DFT results

At the DFT-PBEsol level, Nb (space group Fd-3m) shows a lowest q = 0 optical phonon frequency ν_opt (minus sign if imaginary) of 119.8 cm^-1, an orientation-averaged linear thermal expansion coefficient αL(300 K) of 5.934 ppm/K, a mode-averaged Grüneisen parameter at room temperature of 1.474, a Cp at room temperature of 24.42 J/(mol K) and a 298.15 K entropy of 34.04 J/(mol K). Experimentally, Nb (Im-3m) has a linear thermal expansion coefficient of 7.2 10⁻⁶/K (mean up to 100 C) and a Grüneisen parameter of 1.6 (298 K). Experimentally, Nb (bcc, Im-3m) has a heat capacity of 24.2 J/(mol K) and a standard entropy of 36.4 J/(mol K) (298.15 K). At the PBEsol+DMFT level, a two-dimensional crystal of Fe3GeTe2 (space group P6_3/mmc) (1 ML) shows a Sommerfeld coefficient γ of 113.52 mJ/(mol K²). According to PET-OMat, harmonic, at constant volume, on a structure that the potential relaxed and DFT didn't, Y2Ni2O5 (space group Pmc21) has a MLIP harmonic CV(298 K) of 186.3 J/(mol K). At the PBEsol+DMFT level, Mn4CoGe (space group Cmmm) shows a Sommerfeld coefficient γ of 72.42 mJ/(mol K²). At the DFT (r2SCAN) level, Ag5In4 (space group P-1) shows an energy above hull (E_hull) of 57 meV per atom, an atomisation energy per atom of 2.66 eV per atom, a Fermi-level density of states of 0.32 per eV per atom, a γ_band of 6.75 mJ/(mol K²) and a ρ of 9.19 g/cm^3. According to PBEsol+DMFT, ordered MnP0.25As0.75 (space group Pm) has a Sommerfeld coefficient γ of 21.20 mJ/(mol K²). According to r2SCAN+U, ZnCrRhO4 (space group Imma) has a vibrational entropy S_vib at T = 50 K of 4.2 J/(mol K), a vibrational entropy S_vib at T = 100 K of 21.7 J/(mol K), a vibrational entropy S_vib at T = 200 K of 67.9 J/(mol K), a vibrational entropy S_vib at T = 298 K of 112.7 J/(mol K), a vibrational entropy S_vib at T = 600 K of 214.9 J/(mol K) and a vibrational entropy S_vib at T = 1000 K of 299.6 J/(mol K). According to DFT (r2SCAN), MnIr2Zn (space group Fm-3m) has an energy above hull (E_hull) of 15 meV per atom, an atomisation energy per atom of 5.08 eV per atom, a Fermi-level density of states of 0.53 per eV per atom, a γ_band of 5.00 mJ/(mol K²), a ρ of 15.43 g/cm^3 and a formation enthalpy with spin-orbit coupling of -0.325 eV per atom. At the DFT (r2SCAN) level, MgRuGa2 (space group P2_1/c) shows an energy above hull (E_hull) of 0.0 meV per atom, an atomisation energy per atom of 3.79 eV per atom, a Fermi-level density of states of 0.27 per eV per atom, a γ_band of 2.56 mJ/(mol K²) and a ρ of 6.68 g/cm^3. According to DFT (r2SCAN), HoNiSb2 (space group P4/nmm) (remark: 4f levels left out) has an energy above hull (E_hull) of 66 meV per atom, a Fermi-level density of states of 0.53 per eV per atom, a γ_band of 5.04 mJ/(mol K²), a ρ of 8.87 g/cm^3 and a formation enthalpy with spin-orbit coupling of -0.740 eV per atom. According to DFT (r2SCAN), La3YPt4 (space group P-1) has an energy above hull (E_hull) of 11 meV per atom, an atomisation energy per atom of 6.11 eV per atom, a Fermi-level density of states of 0.68 per eV per atom, a γ_band of 12.80 mJ/(mol K²), a ρ of 10.91 g/cm^3 and a formation enthalpy with spin-orbit coupling of -1.244 eV per atom. At the r2SCAN+rVV10 level, Y2P (space group P-3m1) shows an energy above hull (E_hull) of 66 meV per atom, an atomisation energy per atom of 5.27 eV per atom, a Fermi-level density of states of 0.63 per eV per atom, a γ_band of 4.41 mJ/(mol K²) and a ρ of 4.15 g/cm^3. According to r2SCAN+rVV10, ordered HgTe0.8S0.2 (space group R3m) has an energy above hull (E_hull) of 34 meV per atom, an atomisation energy per atom of 1.82 eV per atom, a Fermi-level density of states of 0.02 per eV per atom, a γ_band of 0.12 mJ/(mol K²), a ρ of 7.82 g/cm^3 and a formation enthalpy with spin-orbit coupling of -0.160 eV per atom. At the PBEsol, harmonic, at constant volume level, BaAu2 (space group P6/mmm) (element: Ba) shows a PBEsol harmonic phonon heat capacity CV at 298 K of 74.1 J/(mol K). At the PET-OMAD-S (machine-learned potential) level, Ir2Si (space group Fm-3m) shows a lowest q = 0 optical phonon frequency ν_opt (minus sign if imaginary) of 150.7 cm^-1, an orientation-averaged linear thermal expansion coefficient αL(300 K) of 8.006 ppm/K, a mode-averaged Grüneisen parameter at room temperature of 2.502, a Cp at room temperature of 68.79 J/(mol K) and a 298.15 K entropy of 93.45 J/(mol K). As measured, Ir2Si (Pnma) has a linear thermal expansion coefficient of 9.37 10⁻⁶/K (powder, 298 to 1373 K, high-temperature X-ray diffraction). According to r2SCAN+U+rVV10, AgMn2Br6 (space group P-31m) has an energy above hull (E_hull) of 35 meV per atom, a Fermi-level density of states of 0.48 per eV per atom, a γ_band of 10.08 mJ/(mol K²) and a ρ of 4.93 g/cm^3. At the DFT (r2SCAN) level, Sc2Ir4GaSi3 (space group P-4m2) shows an energy above hull (E_hull) of 73 meV per atom, an atomisation energy per atom of 6.30 eV per atom, a Fermi-level density of states of 0.59 per eV per atom, a γ_band of 13.8 mJ/(mol K²), a ρ of 10.47 g/cm^3 and a formation enthalpy with spin-orbit coupling of -0.949 eV per atom. According to DFT (r2SCAN), MgAgZnAl (space group F-43m) has an energy above hull (E_hull) of 100 meV per atom, an atomisation energy per atom of 2.45 eV per atom, a Fermi-level density of states of 0.28 per eV per atom, a γ_band of 2.64 mJ/(mol K²) and a ρ of 5.65 g/cm^3. According to DFT (r2SCAN), MgS (space group P6_3mc) has a vibrational entropy S_vib at T = 50 K of 3.8 J/(mol K), a vibrational entropy S_vib at T = 100 K of 13.4 J/(mol K), a vibrational entropy S_vib at T = 200 K of 34.0 J/(mol K), a vibrational entropy S_vib at T = 298 K of 50.4 J/(mol K), a vibrational entropy S_vib at T = 600 K of 82.8 J/(mol K) and a vibrational entropy S_vib at T = 1000 K of 107.8 J/(mol K). In experiments on MgS (Fm-3m), the standard entropy is 12.03 cal/(mol K) (298 K). According to DFT (r2SCAN), HfAu (space group P4/nmm) has a vibrational entropy S_vib at T = 50 K of 12.4 J/(mol K), a vibrational entropy S_vib at T = 100 K of 35.4 J/(mol K), a vibrational entropy S_vib at T = 200 K of 66.0 J/(mol K), a vibrational entropy S_vib at T = 298 K of 85.2 J/(mol K), a vibrational entropy S_vib at T = 600 K of 119.6 J/(mol K) and a vibrational entropy S_vib at T = 1000 K of 145.0 J/(mol K). At the r2SCAN+U level, ZnFeGaO4 (space group Imma) shows a vibrational entropy S_vib at T = 50 K of 4.9 J/(mol K), a vibrational entropy S_vib at T = 100 K of 25.2 J/(mol K), a vibrational entropy S_vib at T = 200 K of 77.0 J/(mol K), a vibrational entropy S_vib at T = 298 K of 124.6 J/(mol K), a vibrational entropy S_vib at T = 600 K of 229.6 J/(mol K) and a vibrational entropy S_vib at T = 1000 K of 315.0 J/(mol K). At the DFT (r2SCAN) level, La3Ni8Cu (space group R3m) shows an energy above hull (E_hull) of 43 meV per atom, an atomisation energy per atom of 4.62 eV per atom, a Fermi-level density of states of 0.53 per eV per atom, a γ_band of 14.9 mJ/(mol K²) and a ρ of 8.71 g/cm^3. According to DFT (r2SCAN), Sr2CuAg4Al5 (space group Amm2) has an energy above hull (E_hull) of 17 meV per atom, an atomisation energy per atom of 3.37 eV per atom, a Fermi-level density of states of 0.30 per eV per atom, a γ_band of 8.5 mJ/(mol K²) and a ρ of 5.43 g/cm^3. According to r2SCAN+rVV10, amorphous In55Si25Al13Zn7 oxide (remark: a learned potential made the glass) has a vibrational entropy at 300 K of 2.31 k_B per atom and an energy of zero-point motion of 76.3 meV per atom.